Formula, Space group, Case, Functional, Volume [Å³ per atom], expt.
1T-zirconium disulfide, -, -, vdW-DF2, 25, -
tetragonal Ni7ZnSb2As2, I4/mmm, -, r²SCAN, 15, -
CuV2S4, Fd-3m, -, revTPSS, 17, -
tetragonal AuAlZn, P4/nmm, "superlattice, 1/1 stacking", SevenNet-0 (machine-learned potential), 19, -
La36W5SbO72, P-1, -, PBEsol, 16, -
K2Na2SnO4, C2/m, -, r²SCAN, 16, -
cubic PaPb3, Pm-3m, -, r²SCAN, 28, -
GePbCSn, Cc, at 5 GPa, r2SCAN+SOC, 22, -
hexagonal Ni2Cu3Al3, P-62m, -, MACE-MPA-0 (machine-learned potential), 13, -
titanite-type CaGe2O5, C2/c, -, r²SCAN, 11, CaGe2O5 (P1): volume 11.28 Å³/atom (diffraction)
Li2Ni5MnO8, Immm, -, r2SCAN+U, 9, -
rhombohedral Sr2AgO2Cl, R-3m, -, r²SCAN, 22, -
orthorhombic LaY2SiO5N, Cmc2_1, -, r²SCAN, 14, -
rhombohedral Ag5Sn, R32, ε_biax = +2.4% in the (10-10) plane, PBEsol, 18, -
monoclinic Dy2UC3, C2/m, -, r²SCAN, 16, -
orthorhombic Y2AgTe, Cmcm, -, r2SCAN+rVV10, 27, -